{"formula": "2H-gallium(II) sulfide", "case": "calculated at 300 K", "xc": "r2SCAN+rVV10", "a-axis phonon thermal conductivity κph [W/(m·K)]": 41, "LTC along the b-axis [W/(m·K)]": 41, "κ_lat (c axis) [W/(m·K)]": 3.0, "expt.": "thermal conductivity 10 W/(m K) (single crystal, in the basal plane, 295 K, steady-state heat flow)"}
{"formula": "La₆TeO₁₂", "sg": "R3̄, no. 148", "case": "calculated at 300 K", "xc": "DFT-r2SCAN", "lattice contribution to the thermal conductivity [W/(m·K)]": 4.5, "isotopically pure lattice thermal conductivity [W/(m·K)]": 4.5, "κL at 100 nm grain size [W/(m·K)]": 2.9, "phonon thermal diffusivity [mm²/s]": 2.1, "CV per unit volume [MJ/(m³ K)]": 2.12, "anharmonic phonon linewidth as a percentage of phonon frequency (weighted by heat capacity)": 2.0}
{"formula": "CaLaAsSe", "sg": "R3m, no. 160", "case": "calculated at 300 K", "xc": "r2SCAN+rVV10", "a-axis phonon thermal conductivity κph [W/(m·K)]": 7.8, "LTC along the b-axis [W/(m·K)]": 7.8, "κ_lat (c axis) [W/(m·K)]": 4.9}
{"formula": "YInTeO₆", "sg": "P3̄1c, no. 163", "case": "calculated at 600 K", "xc": "DFT-r2SCAN", "a-axis phonon thermal conductivity κph [W/(m·K)]": 4.9, "LTC along the b-axis [W/(m·K)]": 4.9, "κ_lat (c axis) [W/(m·K)]": 3.6}
{"formula": "TiRu₃O₈", "sg": "Immm, no. 71", "case": "calculated at 300 K", "xc": "DFT-r2SCAN", "remark": "metallic, and in good metals electrons carry most of the heat; the lattice part leaves out scattering by electrons, so may be too high", "a-axis phonon thermal conductivity κph [W/(m·K)]": 20, "LTC along the b-axis [W/(m·K)]": 15, "κ_lat (c axis) [W/(m·K)]": 18}
{"formula": "Eu₃(BO₃)₂", "sg": "C2/c, no. 15", "case": "calculated at 600 K", "xc": "DFT-r2SCAN", "a-axis phonon thermal conductivity κph [W/(m·K)]": 1.5, "LTC along the b-axis [W/(m·K)]": 1.5, "κ_lat (c axis) [W/(m·K)]": 1.4}
{"formula": "antimony pentoxide", "sg": "C2/c, no. 15", "case": "calculated at 600 K", "xc": "DFT-r2SCAN", "lattice contribution to the thermal conductivity [W/(m·K)]": 7.7, "isotopically pure lattice thermal conductivity [W/(m·K)]": 7.7, "κL at 100 nm grain size [W/(m·K)]": 5.5, "phonon thermal diffusivity [mm²/s]": 2.4, "CV per unit volume [MJ/(m³ K)]": 3.26, "anharmonic phonon linewidth as a percentage of phonon frequency (weighted by heat capacity)": 2.5}
{"formula": "Ba₇Pt(BO₃)₆", "sg": "R3̄, no. 148", "case": "calculated at 600 K", "xc": "DFT-r2SCAN", "lattice contribution to the thermal conductivity [W/(m·K)]": 0.94, "isotopically pure lattice thermal conductivity [W/(m·K)]": 0.94, "κL at 100 nm grain size [W/(m·K)]": 0.86, "phonon thermal diffusivity [mm²/s]": 0.38, "CV per unit volume [MJ/(m³ K)]": 2.46, "anharmonic phonon linewidth as a percentage of phonon frequency (weighted by heat capacity)": 5.9}
{"formula": "Ba₂ZnS₃", "sg": "Pnma, no. 62", "case": "calculated at 300 K", "xc": "r2SCAN+rVV10", "lattice contribution to the thermal conductivity [W/(m·K)]": 2.0, "isotopically pure lattice thermal conductivity [W/(m·K)]": 2.0, "κL at 100 nm grain size [W/(m·K)]": 1.4, "phonon thermal diffusivity [mm²/s]": 1.4, "CV per unit volume [MJ/(m³ K)]": 1.48, "anharmonic phonon linewidth as a percentage of phonon frequency (weighted by heat capacity)": 2.1}
{"formula": "HfTaMoO₆", "sg": "P3̄1c, no. 163", "case": "calculated at 600 K", "xc": "r2SCAN+U", "a-axis phonon thermal conductivity κph [W/(m·K)]": 6.0, "LTC along the b-axis [W/(m·K)]": 6.0, "κ_lat (c axis) [W/(m·K)]": 4.3}
{"formula": "cadmium phosphite", "sg": "R3̄, no. 148", "case": "calculated at 300 K", "xc": "DFT-r2SCAN", "lattice contribution to the thermal conductivity [W/(m·K)]": 1.9, "isotopically pure lattice thermal conductivity [W/(m·K)]": 1.9, "κL at 100 nm grain size [W/(m·K)]": 1.5, "phonon thermal diffusivity [mm²/s]": 0.93, "CV per unit volume [MJ/(m³ K)]": 2.07, "anharmonic phonon linewidth as a percentage of phonon frequency (weighted by heat capacity)": 3.4}
{"formula": "Ba2ZnWO6", "sg": "Fm-3m", "case": "at 300 K", "xc": "DFT-r2SCAN", "lattice contribution to the thermal conductivity [W/(m·K)]": 4.5, "isotopically pure lattice thermal conductivity [W/(m·K)]": 4.6, "κL at 100 nm grain size [W/(m·K)]": 3.6, "phonon thermal diffusivity [mm²/s]": 1.8, "CV per unit volume [MJ/(m³ K)]": 2.53, "anharmonic phonon linewidth as a percentage of phonon frequency (weighted by heat capacity)": 2.2}
{"formula": "Mg₂Al₂Se₅", "sg": "P3̄m1, no. 164", "case": "calculated at 300 K", "xc": "r2SCAN+rVV10", "lattice contribution to the thermal conductivity [W/(m·K)]": 5.9, "isotopically pure lattice thermal conductivity [W/(m·K)]": 6.2, "κL at 100 nm grain size [W/(m·K)]": 4.0, "phonon thermal diffusivity [mm²/s]": 3.6, "CV per unit volume [MJ/(m³ K)]": 1.64, "anharmonic phonon linewidth as a percentage of phonon frequency (weighted by heat capacity)": 1.9}
{"formula": "calcium pyroborate", "sg": "P2₁/c, no. 14", "case": "calculated at 600 K", "xc": "DFT-r2SCAN", "lattice contribution to the thermal conductivity [W/(m·K)]": 2.1, "isotopically pure lattice thermal conductivity [W/(m·K)]": 2.2, "κL at 100 nm grain size [W/(m·K)]": 1.9, "phonon thermal diffusivity [mm²/s]": 0.72, "CV per unit volume [MJ/(m³ K)]": 2.92, "anharmonic phonon linewidth as a percentage of phonon frequency (weighted by heat capacity)": 4.9}
{"formula": "In₂RhS₄", "sg": "Imma, no. 74", "case": "calculated at 600 K", "xc": "DFT-r2SCAN", "remark": "metallic, and in good metals electrons carry most of the heat; the lattice part leaves out scattering by electrons, so may be too high", "a-axis phonon thermal conductivity κph [W/(m·K)]": 1.8, "LTC along the b-axis [W/(m·K)]": 2.0, "κ_lat (c axis) [W/(m·K)]": 1.7}
{"formula": "barium tungstate-II", "case": "calculated at 300 K", "xc": "DFT-r2SCAN", "a-axis phonon thermal conductivity κph [W/(m·K)]": 1.2, "LTC along the b-axis [W/(m·K)]": 1.5, "κ_lat (c axis) [W/(m·K)]": 0.95, "expt.": "BaWO4 (I41/a): thermal conductivity 2.32 W/(m K) (in the basal plane, at 323 K, by the laser flash method, on a single crystal), thermal conductivity 2.256 W/(m K) (single crystal, along c, 323.15 K, laser flash diffusivity with measured specific heat and density)"}
{"formula": "Ca5MnSe6", "sg": "C2/m", "case": "at 300 K", "xc": "r2SCAN+rVV10", "lattice contribution to the thermal conductivity [W/(m·K)]": 4.4, "isotopically pure lattice thermal conductivity [W/(m·K)]": 4.4, "κL at 100 nm grain size [W/(m·K)]": 2.9, "phonon thermal diffusivity [mm²/s]": 2.7, "CV per unit volume [MJ/(m³ K)]": 1.59, "anharmonic phonon linewidth as a percentage of phonon frequency (weighted by heat capacity)": 2.0}
{"formula": "Ca5Ta4O15", "sg": "P-3c1", "case": "at 600 K", "xc": "DFT-r2SCAN", "lattice contribution to the thermal conductivity [W/(m·K)]": 2.1, "isotopically pure lattice thermal conductivity [W/(m·K)]": 2.1, "κL at 100 nm grain size [W/(m·K)]": 2.0, "phonon thermal diffusivity [mm²/s]": 0.68, "CV per unit volume [MJ/(m³ K)]": 3.10, "anharmonic phonon linewidth as a percentage of phonon frequency (weighted by heat capacity)": 6.5}
{"formula": "BaMgMnTe₃", "sg": "Cmcm, no. 63", "case": "calculated at 300 K", "xc": "r2SCAN+rVV10", "a-axis phonon thermal conductivity κph [W/(m·K)]": 1.6, "LTC along the b-axis [W/(m·K)]": 1.0, "κ_lat (c axis) [W/(m·K)]": 0.72}
{"formula": "Zn₃BeSe₄", "sg": "I4̄2m, no. 121", "case": "calculated at 300 K", "xc": "DFT-r2SCAN", "lattice contribution to the thermal conductivity [W/(m·K)]": 15, "isotopically pure lattice thermal conductivity [W/(m·K)]": 16, "κL at 100 nm grain size [W/(m·K)]": 6.3, "phonon thermal diffusivity [mm²/s]": 8.5, "CV per unit volume [MJ/(m³ K)]": 1.79, "anharmonic phonon linewidth as a percentage of phonon frequency (weighted by heat capacity)": 0.69}
{"formula": "BaAlSiH", "sg": "P3m1, no. 156", "case": "calculated at 600 K", "xc": "DFT-r2SCAN", "a-axis phonon thermal conductivity κph [W/(m·K)]": 5.9, "LTC along the b-axis [W/(m·K)]": 5.9, "κ_lat (c axis) [W/(m·K)]": 4.0}
{"formula": "ZnGaON", "sg": "Pmc2₁, no. 26", "case": "calculated at 600 K", "xc": "DFT-r2SCAN", "a-axis phonon thermal conductivity κph [W/(m·K)]": 19, "LTC along the b-axis [W/(m·K)]": 14, "κ_lat (c axis) [W/(m·K)]": 17}
{"formula": "CsMgSb", "sg": "P4/nmm, no. 129", "case": "calculated at 300 K", "xc": "r2SCAN+rVV10", "lattice contribution to the thermal conductivity [W/(m·K)]": 2.4, "isotopically pure lattice thermal conductivity [W/(m·K)]": 2.4, "κL at 100 nm grain size [W/(m·K)]": 1.6, "phonon thermal diffusivity [mm²/s]": 2.1, "CV per unit volume [MJ/(m³ K)]": 1.12, "anharmonic phonon linewidth as a percentage of phonon frequency (weighted by heat capacity)": 1.5}
{"formula": "Cu2Al6O5(BO3)4", "sg": "Cm", "case": "at 300 K", "xc": "DFT-r2SCAN", "a-axis phonon thermal conductivity κph [W/(m·K)]": 2.7, "LTC along the b-axis [W/(m·K)]": 3.4, "κ_lat (c axis) [W/(m·K)]": 2.6}